Laboratory data

Task: give the experimental result for ZnTiO3 (LiNbO3 type, R3c, hexagonal axes, 30 atoms per cell).
Answer: conventional cell volume 308.3 Å³

Q: What conventional cell volume has been measured for Te (P3121, 3 atoms per cell, diffraction)?
A: 102 Å³.

Task: give the experimental result for Mn3IrSi (P213, 20 atoms per cell, 5 K, neutron powder diffraction).
Answer: conventional cell volume 273.5 Å³

Q: What conventional cell volume has been measured for Zr4Pd2O (Fd-3m, Z = 16, diffraction)?
A: 1931 Å³.